With r²SCAN, we obtain for monoclinic VPt4S3Se7 (space group Cm) a magnetic moment of 0.10 μ_B/atom. With r²SCAN, we obtain for monoclinic LiMnIn4S8 (space group Cm) a magnetic moment of 0.29 μ_B/atom. With r²SCAN, we obtain for monoclinic NbWReS6 (space group P21/m) a magnetic moment of 0.00 μ_B/atom. With r²SCAN, we obtain for cubic Na4BaCu3F12 (space group Im-3) a magnetic moment of 0.15 μ_B/atom. Calculations on monoclinic Co4MnS8 (space group C2/m) with r²SCAN yield a magnetic moment of 0.25 μ_B/atom. With r²SCAN, we obtain for rhombohedral YZr15O12N13 (space group R3) a magnetic moment of 0.00 μ_B/atom. With r²SCAN+rVV10, we obtain for monoclinic RaFe2Se3 (space group Pm) a magnetic moment of 0.00 μ_B/atom. With r²SCAN, we obtain for monoclinic SrY2RhO6 (space group P21/c) a magnetic moment of 0.00 μ_B/atom. With r²SCAN, we obtain for rhombohedral Hf3Fe8In (space group R3m) a magnetic moment of 1.30 μ_B/atom. Calculations on cubic AcN (actinium nitride) (space group Fm-3m) with r²SCAN+rVV10 yield a magnetic moment of 0.00 μ_B/atom. With r²SCAN, we obtain for orthorhombic KOsSbO6 (space group Imma) a magnetic moment of 0.22 μ_B/atom. With r²SCAN+rVV10, we obtain for rhombohedral V4MoSe10 (space group R3m) a magnetic moment of 0.00 μ_B/atom. With r²SCAN+rVV10, we obtain for CsNa5Te3 (space group Cmcm) a magnetic moment of 0.00 μ_B/atom. Calculations on orthorhombic Bi2Fe2Ga2O9 (space group Pbam) with r²SCAN+U yield a magnetic moment of 0.00 μ_B/atom. With r²SCAN, we obtain for antiperovskite Ce3AlN (remark: the magnetic order is undecided) a magnetic moment of 0.00 μ_B/atom. With PBEsol, we obtain for monoclinic SrGa4ThN6 (space group Cm) a magnetic moment of 0.00 μ_B/atom. Experimentally, VFeCoSi (alloy, Fm-3m) has a saturation moment per atom of 0.525 μB (film, 10 K, saturation magnetisation). With LDA, we obtain for cubic VFeCoSi (space group F-43m) a magnetic moment of 0.46 μ_B/atom. With r²SCAN+rVV10, we obtain for rhombohedral V2WMn2 (space group R-3m) (in the unit cell of V2WMo2) (remark: doubtful) a magnetic moment of 0.83 μ_B/atom. With rev-vdW-DF2, we obtain for (C2F4)5(C2IF3) (space group P1) a magnetic moment of 0.00 μ_B/atom. With r²SCAN, we obtain for tetragonal Ba2CaMg (space group P4mm) a magnetic moment of 0.07 μ_B/atom. Calculations on YNb3O6 (space group P63/mcm) with r²SCAN yield a magnetic moment of 0.00 μ_B/atom. With r²SCAN+rVV10, we obtain for triclinic NaPuSn2Br8 (space group P-1) a magnetic moment of 0.42 μ_B/atom. With PBEsol, we obtain for Sm2FeGe4 (space group Amm2) (remark: 4f moments left out; the magnetic order is undecided) a magnetic moment of 0.00 μ_B/atom. With r²SCAN, we obtain for tetragonal SrRhO3 (space group I4/mcm) a magnetic moment of 0.20 μ_B/atom. With r²SCAN+U, we obtain for orthorhombic Cr3BO6 (space group Pnma) a magnetic moment of 0.00 μ_B/atom. Calculations on rhombohedral Ti3RuS6 (space group R-3) with r²SCAN yield a magnetic moment of 0.00 μ_B/atom. With r²SCAN, we obtain for monoclinic Ag2CuRhO4 (space group P2/m) a magnetic moment of 0.00 μ_B/atom. With r²SCAN, we obtain for cubic Cs6MgSn8 (space group Pa-3) a magnetic moment of 0.00 μ_B/atom. With r²SCAN+rVV10, we obtain for Cs2Ce2TeS3 (space group P3m1) a magnetic moment of 0.25 μ_B/atom. Calculations on orthorhombic Ca2RuN3 (space group Cmce) with r²SCAN yield a magnetic moment of 0.00 μ_B/atom. With LDA, we obtain for the tetragonal FeRhPd(100) surface (space group P4/nmm) (film thickness 5.4 Å) a magnetic moment of 1.28 μ_B/atom. With r²SCAN+rVV10, we obtain for orthorhombic BiSbO3 (space group Pnma) a magnetic moment of 0.00 μ_B/atom.